Calculated properties

Sn2Se3S in Pm, #6 was studied in r2SCAN and r2SCAN+rVV10, where its electronic permittivity equals 8.53, its ionic permittivity equals 7.18, its refractive index equals 2.92, its birefringence equals 0.444, its reflectance below the gap equals 0.240 and its electronic polarisability equals 26.2 Å³ per formula unit. CuHgSCl in Pmma was studied in HSE06, where its electronic permittivity equals 5.14, its refractive index equals 2.27, its birefringence equals 0.263, its reflectance below the gap equals 0.151 and its electronic polarisability equals 12.2 Å³ per formula unit. GaAl2N3 in Cc was studied in r2SCAN, where its electronic permittivity equals 4.61, its ionic permittivity equals 3.95, its refractive index equals 2.15, its birefringence equals 0.002, its reflectance below the gap equals 0.133 and its electronic polarisability equals 8.40 Å³ per formula unit. Measurements on GaAl2N3 (alloy, P63mc) find a refractive index of 2.176 (film, in the basal plane, prism coupling at 632.8 nm). Within r2SCAN+D3, ZrSe3 in P2_1/m, #11 is found to have an electronic permittivity of 9.33.